DFT results

Formula; Symmetry; Case; expt.; Method; V/N [Å^3/atom]
monoclinic Pd4InGaAl4; No. 12; -; -; HISS; 16.6
Ni15CuSb4; P4/mmm; -; -; r²SCAN; 12.2
AlB2-type HfB2; P6/mmm; +2% uniaxial strain along [1-100]; unstrained HfB2 (P6/mmm): volume 9.90 Å³/atom (diffraction); MACE-MPA-0 (machine-learned potential); 10.1
trigonal ZnPt2O6; No. 162; -; -; r²SCAN; 10.9
orthorhombic CuBe2AlTe4; No. 31; -; -; HSE06+D3; 23.7
hexagonal SmZn5; No. 191; -; volume 17.68 Å³/atom (diffraction); r²SCAN; 16.9
rhombohedral Sb4AlN5; No. 160; -; -; r²SCAN; 19.1
tetragonal Rb2YbMgBi2; No. 115; -; -; r2SCAN+rVV10; 38.1
orthorhombic La2AgAu; No. 38; -; -; BEEF-vdW; 29.1
tetragonal YCuOSe; No. 129; -; -; r²SCAN; 16.4
tetragonal V5Ru2Fe; No. 139; -2% [001] uniaxial strain; -; r²SCAN; 12.7
tetragonal Co2HfSi2; No. 139; -; -; OFR2; 12.9
ceria (CeO2); Fm-3m; +0.5% biaxial strain in the (111) plane; unstrained CeO2 (Fm-3m): volume 13.19 Å³/atom (295 K, diffraction); PET-OMat-S+D3(BJ) (machine-learned potential); 13.4
orthorhombic selenium; No. 63; -; Se (P21/c): volume 30.13 Å³/atom (diffraction); r2SCAN+D3(BJ); 29.2
Zr2TiNbN; P4/mmm; -; -; r²SCAN; 16.9
tetragonal InAl2BN4; No. 111; (001) in-plane biaxial strain of +2%; -; PBEsol+D3(BJ); 10.3
rhombohedral silver aluminum disulfide; No. 160; -; AgAlS2 (P3m1): volume 18.14 Å³/atom (diffraction); PBEsol; 18.0
tetragonal RhCu2In; No. 123; -1.2% [001] uniaxial strain; -; TM; 13.9
ZrCrFe; C2/m; -; -; r²SCAN; 15.6
orthorhombic BeCd2Zn2Se5; No. 44; -; -; r²SCAN; 23.8
tetragonal TiV2N; No. 129; -; -; PET-MAD-S 1.6 (machine-learned potential); 11.6
trigonal TlYVCl6; No. 163; -; -; r2SCAN+U+rVV10; 29.3
hexagonal potassium bismuthide; No. 194; pressure: 1 GPa; K3Bi (P63/mmc) at ambient pressure: volume 45.17 Å³/atom (diffraction); LDA; 38.7
orthorhombic Rh5Ga2Ge; No. 55; -; -; r²SCAN; 13.8
CsK2LiCl4; Cmcm; -; -; r2SCAN+rVV10; 30.2
WAlSe4; Cmmm; -; -; SCAN; 22.2
rhombohedral Pu2AsS; No. 166; -; -; r²SCAN; 24.2
monoclinic FeIrAs4; No. 10; -; -; r²SCAN; 16.4
CsRb3Cl4; Cmmm; -; -; r2SCAN+rVV10; 36.7
tetragonal TiRh2Al3; No. 123; (001) in-plane biaxial strain of +1.5%; -; HSE06; 14.3
orthorhombic ReAl2; No. 70; -; -; r²SCAN; 14.3
monoclinic K2HgNp3O12; No. 12; -; -; r²SCAN; 17.8